Calculated properties

According to r2SCAN+rVV10, the Ta3AlC2(0001) [P6_3/mmc]/GaN(111)A [F-43m] interface has a shortest distance across the interface of 2.07 angstrom and an interfacial dipole energy of -0.42 eV. At the r2SCAN with HSE06 band edges level, selenium substituting for arsenic in LaYZn2As2O2 (space group P4mm, no. 99) (site 1a at 0 0 0.46) shows a (+/0) charge transition level above the VBM of 1.57 eV and a (+/0) charge transition level below the CBM of 0.01 eV. According to DFT (r2SCAN), ruthenium-99 Mössbauer spectra of Y8RuAg2 (space group C2/m, no. 12) has a Ru isomer shift δ (vs. Ru metal) of 0.08 mm/s, an electric quadrupole interaction parameter eQV_zz for ruthenium of -0.53 mm/s, a V_zz(Ru) of -6.88 ×10²¹ V/m² and an asymmetry parameter of the electric field gradient at Ru of 0.30. According to r2SCAN+rVV10 with HSE06 band edges, a hydrogen interstitial defect in actinium trichloride (space group P6_3/m, no. 176) has a ZPL energy for hole capture by the -1 charge state of 3.74 eV, an E_rel (h⁺ capture at q = -1) of 2.06 eV, a vertical emission energy for radiative hole capture by the -1 state of 1.69 eV and an emission bandwidth at 300 K for hole capture by a center of charge -1 of 0.79 eV. At the DFT-PBEsol level, the (010) facet of Y2CrMoCSi2 (space group Cm, no. 8) (7.4 Å film) shows a vacuum work function of 3.86 eV. According to DFT (r2SCAN), Ca2SnO4 (space group P42/ncm) has a V/N of 13.6 Å3/atom. Experimentally, Ca2SnO4 (Pbam) has a volume of 13.02 Å³/atom (diffraction). According to DFT (r2SCAN), ilmenite-type cadmium metagermanate has a V_zz(O) of -7.03 ×10²¹ V/m², an asymmetry parameter of the electric field gradient at O of 0.57, a modulus of the oxygen nuclear quadrupole coupling e²Qq/h of 4.35 MHz and a highest NQR transition frequency for O of 1.24 MHz. At the r2SCAN+rVV10 level, C12H11N3OS (space group P-1) shows an electron m* at 8° relative to the a axis of 3.7 mₑ, an effective mass m_n* for electrons 16° away from the c axis of 6.2 mₑ and a m_e* at 16° from the (010) plane normal of 12 mₑ. According to DFT (r2SCAN), a random solid solution of Gd2Ti1.5Sn0.5O7 (space group Fd-3m, no. 227) has a V/N of 12.2 Å3/atom. According to DFT (r2SCAN), NaDyO2 (space group C2/c, no. 15) has a lattice thermal conductivity along the a axis at 300 K from the Boltzmann transport equation with r2SCAN of 4.93 W m⁻¹ K⁻¹, a lattice thermal conductivity along the b axis at 300 K (BTE, r2SCAN) of 4.64 W m⁻¹ K⁻¹, a lattice thermal conductivity along the c axis at 300 K (BTE, r2SCAN) of 5.88 W m⁻¹ K⁻¹, a r2SCAN BTE mean free path Λ_50 at 50% thermal conductivity accumulation at 300 K of 40.5 nm, a mean κ_lat at 300 K with no phonon–isotope scattering (r2SCAN phonon BTE) of 4.90 W m⁻¹ K⁻¹ and a proportion of the scattering of heat-conducting phonons due to four-phonon processes at 300 K with the r²SCAN meta-GGA of 15.1 %. At the hybrid DFT (HSE06) level, barium substituting for strontium (next to 12 Al, 3 Ca and 1 Sr) in ordered Sr0.75Ca0.25Al2 (space group R3m, no. 160) (1 in 12) shows an electronic density of states near the Fermi level (within about 0.4 eV) of 0.467 states/eV per atom. At the DFT (r2SCAN) level, PbInO(AsO4) (space group C2/c) shows a V/N of 14.4 Å3/atom. At the hybrid DFT (HSE06) level, β-diniobium nitride (remark: doubtful: it includes the strain energy of another functional's geometry) shows an E_form of -1.06 eV per atom. Measurements on Nb2N (P-31m) find a formation enthalpy of -255.6 kJ/mol, or -0.8832 eV/atom (298.15 K, combustion bomb calorimetry). According to r2SCAN with HSE06 band edges, Al on Sn's site in Ruddlesden-Popper Sr2SnO4 (space group I4/mmm) (remark: further charges may be stable) has a ZPL energy for electron capture by the 0 charge state of 3.12 eV, a Franck–Condon relaxation energy on electron trapping by the 0 charge state of 1.29 eV, a ⟨ħω⟩ (e⁻ capture, initial q = 0) of 49 meV, a lower bound to the Huang-Rhys S factor for electron capture at a centre in charge state 0 of 26.1, a classical barrier height E_b for radiationless electron capture at defect charge 0 of 0.65 eV and an emission peak energy for radiative electron capture in charge state 0 of 1.83 eV. At the DFT (r2SCAN) level, FeCo6 (space group R-3) shows a bare plasma frequency ω_pl of 7.51 eV, an RMS Fermi velocity of 5.32 ×10⁵ m/s, a ρλ of 6.08 ×10⁻¹⁶ Ω m², a lowest free-carrier plasma energy of 7.28 eV, a plasma frequency along the direction where it is highest of 7.95 eV and a resistivity–mean free path product along the best axis of 5.19 ×10⁻¹⁶ Ω m². According to DFT (r2SCAN), Ni4Ru2Rh (space group I4/mmm, no. 139) (remark: the magnetic order is undecided) has a maximum local magnetic moment of 0.59 μ_B, a saturation magnetization of 0.15 T and an absolute DOS spin polarization at E_F of 7 %.